Calculations on GdNi(SO4)(OH)3 [Pnma] with HSE06 yield an ε_∞ of 2.91, a RI of 1.70, an optical birefringence of 0.022, a sub-bandgap reflectance of 0.068 and an optical polarizability of 12.3 Å³ per formula unit. Calculations on Y2Se3 [Fddd] with r2SCAN and r2SCAN+rVV10 yield a static k value of 14.7. With r2SCAN+rVV10, we obtain for LiTlPuCl5 [C2/c] a m_e* of 25.00 m_0. Calculations on BaLaPd6Au4 [Immm] with MACE-MPA-0 (machine-learned potential) yield a formation enthalpy of -0.54 eV/atom. With HSE06, we obtain for Cd2MgZn3Te6 [P1] (remark: doubtful: it includes the strain energy of another functional's geometry) an excess enthalpy over a mechanical mixture of Imm2 CdZn2Te3 and Imm2 CdMg2Te3 of 4.196 meV/atom. Calculations on Cl on O's site in amorphous InGaZnO4 (mean over sites, Fermi level at the valence band's top, against Cl2 molecules and O2 molecules) with r2SCAN (remark: the same calculation in HSE06 failed its lab check; a learned potential made the glass) yield a ΔE_f (charge state +1) of 0.43 eV. Calculations on NbW4Mo5 [P4/mmm] with r2SCAN yield a L* of 79, an a* of 2, a color parameter b* of 0.00 and a CIELAB chroma C* of 2. With r2SCAN, we obtain for ordered Cu3In0.2Al0.8 [P4/mmm] a ρλ figure of merit along the worst transport axis of 9.90 ×10⁻¹⁶ Ω m². With r2SCAN+rVV10, we obtain for Al2Te2Se [Imm2] (at 600 K) a grain-interior phonon thermal conductivity parallel to a at 100 nm grain size of 3.1 W/mK, an intragrain lattice thermal conductivity along b for a grain size of 100 nm of 2.0 W/mK and a c-axis lattice thermal conductivity of a single 100 nm grain of 1.4 W/mK. With r2SCAN, we obtain for Sr4CaNb3O12 [Im-3m] an unscreened Drude plasma frequency ħω_p of 2.13 eV, a lowest plasmon excitation energy of 1.03 eV, a width of the transparency window above the plasmon of 3.26 eV, a fraction of incident sunlight absorbed by an opaque specimen of 81 %, a VLT (10 nm film) of 97 % and an interband ε_2 averaged over 800–2500 nm of 0.10. With PBEsol+DMFT, we obtain for CaFeCoP2 [I-4m2] a largest long-lived d-shell local moment in the paramagnetic state of 0.268 Bohr magnetons, a max. instantaneous d moment of 1.679 Bohr magnetons and a mass enhancement m*/m of 1.320. Calculations on Y5ZnTe4 [I4/m] with r2SCAN yield an average volume per atom of 28.8 A^3/atom. Calculations on SrCrN3 [Cmcm] with r2SCAN yield a reflectance at 450 nm of 42 %, a reflectance at 550 nm of 46 %, a reflectance at 633 nm of 43 % and a reflectance at 650 nm of 43 %. Calculations on Li2TaNbOs2Si2 [P-4m2] with r2SCAN yield a hull distance of 0.0 meV/atom, an E_coh per atom of 5.92 eV/atom, a ρ of 10.9 g/cc and a ΔE_f with SOC of -0.523 eV/atom. With HSE06 + SOC, we obtain for ZnGaAlTe4 [I-4] a thermoelectric power of the undoped crystal at 900 K with density-of-states scattering of -553 uV/K. Calculations on SrGaGe [P3m1] with r2SCAN (remark: metallic, and in good metals electrons carry most of the heat) yield a Pugh's ductility index (B/G) of 1.28, a v_l of 4.47 km s⁻¹, a S-wave velocity V_S of 2.77 km s⁻¹, a Debye velocity of 3.05 km s⁻¹, a T_D of 311 K and a κ_L,min of 0.65 W/mK. Experimentally, SrGaGe (alloy, P6/mmm) has a Debye temperature of 250 K (calorimetric, T^3 term of normal-state low-temperature heat capacity). With r2SCAN+U, we obtain for VP4O12 [P21] a n(V 3d) per atom summed over filled states of 2.9, a centroid of the occupied V 3d PDOS (E_VBM = 0) of -3.65 eV, a n(P 3p) per atom summed over filled states of 1.1, a centroid of the occupied P 3p PDOS (E_VBM = 0) of -6.37 eV, a n(O 2p) per atom summed over filled states of 4.9 and a centroid of the occupied O 2p PDOS (E_VBM = 0) of -3.84 eV. With r2SCAN+rVV10, we obtain for CrSb3S8 [R-3m] a modulus of elasticity in shear of 24.8 GPa, a Young's modulus of elasticity of 61.2 GPa, a Poisson ratio of 0.23, a ρ of 4.20 g/cc, a B of 29.7 GPa and an A_U of 3.8. With r2SCAN+D3(BJ), we obtain for patrónite (VS4) a length of lattice vector a of 12.68 Å, a lattice parameter b of 10.39 Å, a c of 6.765 Å, a ρ of 2.884 g/cc, a mean distance to the closest neighbouring atom of 2.093 Å and a conventional-cell β of 112.2 degrees. In the lab, it shows b = 10.42 Å (structure refinement, on the paper's own axes) and a density of 2.83 g/cm³ (patronite, calculated from X-ray cell). Calculations on BaY2O4 [Fd-3m] with HSE06 yield an ε_∞ of 3.45, a RI of 1.86, an optical birefringence of 0.000, a sub-bandgap reflectance of 0.090 and an optical polarizability of 13.2 Å³ per formula unit. Calculations on C6H12N2PdS4 [P-1] (-3% equibiaxial strain in (100)) with HSE06+BSE yield an optical gap (lowest bright exciton) of 2.444 eV. Calculations on ZrPbB [R-3m] with PBEsol yield a ρ of 9.60 g/cc, an energy above the convex hull of competing phases of 85 meV/atom and a density of states at the Fermi level of 0.50 per eV per atom. With r2SCAN+rVV10 and r2SCAN, we obtain for rock-salt RbH [Fm-3m] an averaged LO-phonon energy E_LO of 95 meV. Calculations on a (001) slab of Ni2Pt3Zn [P4/mmm] (terminated by half a plane of Zn over Pt) with r2SCAN yield an E_vac − E_F of 4.11 eV.